1. Fe6 Mg1 Sc12 (Im-3, cubic): r2SCAN magnetic moment per atom 0.4 μB/atom
2. Br8 Pb1 Rb6 (R-3, rhombohedral): r2SCAN+rVV10 shifted to the HSE06 gap absorption threshold for vertical transitions at α = 1 μm⁻¹ 4.99 eV, calculated energy difference ΔE (absorption onset minus band gap) 0.06 eV, absorption threshold for vertical transitions at α = 10 μm⁻¹ 4.99 eV, direct absorption coefficient at 589 nm 0.00 per μm, photovoltaic efficiency limit of a 0.5 μm film from direct optical transitions 0.0 %
3. La1 O6 Y3 (C2, monoclinic), hole transport: HSE06+SOC (remark: The holes are so heavy that they may hop rather than move in bands, which the calculation assumes) S at carrier concentration 1e+18 cm⁻³ and T = 300 K 695 μV K⁻¹, S at carrier concentration 1e+19 cm⁻³ and T = 300 K 496 μV K⁻¹, S at carrier concentration 1e+20 cm⁻³ and T = 300 K 299 μV K⁻¹, S at carrier concentration 1e+21 cm⁻³ and T = 300 K 109 μV K⁻¹
4. Nb1 Sn2 Ti3 (Cmmm, orthorhombic): r2SCAN DOS(E_F) (with SOC) 0.60 per eV per atom
5. Cd₂GeO₄ (cadmium orthogermanate) (C2/m, monoclinic): PBEsol cell volume per atom 12 Å³ per atom [lab value: Cd2GeO4 (Pnma): volume 13.54 Å³/atom (diffraction)]
6. Ba1 Mn1 P2 V1 (I-4m2, tetragonal): PBEsol (remark: doubtful) a 3.777 angstrom, c 13.06 angstrom, crystal density 5.442 g/cc, mean NN distance 2.522 angstrom, minimum first-shell distance around Ba 3.272 angstrom, distance from barium to the furthest atom in its first coordination sphere 3.272 angstrom
7. La1 Pd1 Sb1 (P6₃/mmc, hexagonal): HSE06 calculated band-gap energy (incl. SOC) 0.00 eV
8. alunite (KAl₃(SO₄)₂(OH)₆): revTPSS calculated band-gap energy 5.9 eV
9. ZnCoAl4O8 (F-43m): r2SCAN+U and HSE06 maximum polar LO phonon wavenumber 834 cm^-1
10. 3R-tungsten disulfide (R3m, rhombohedral), under uniaxial strain of -1.2% in the [1-100] direction: rev-vdW-DF2 lowest zone-center optical phonon frequency (negative if imaginary) 291.1 cm^-1, directionally averaged lattice thermal conductivity κ_L at 300 K 122.4 W/(m K), lattice thermal conductivity κ_⊥ (normal to c) at 300 K 182.2 W/(m K), average lattice thermal conductivity of the isotopically pure crystal at 300 K 166.6 W/(m K) [lab value: unstrained WS2 (P63/mmc): thermal conductivity 53 W/(m K) (bilayer), thermal conductivity 124 W/(m K) (in the basal plane, 295 K)]
11. Fr2 Rh3 S4 (Fmmm, orthorhombic): r2SCAN+rVV10 effective DOS N_v (T = 300 K) 8.5e+19 per cm³, spacing between the uppermost valence band and the next one of like spin 0.00 eV, energy offset to the valence-band maximum of the other spin channel 0.74 eV
12. Ga2 Mg1 Te4 (R-3m, rhombohedral): r2SCAN+rVV10 DOS-weighted average of E − E_VBM over occupied Te 5p states -2.61 eV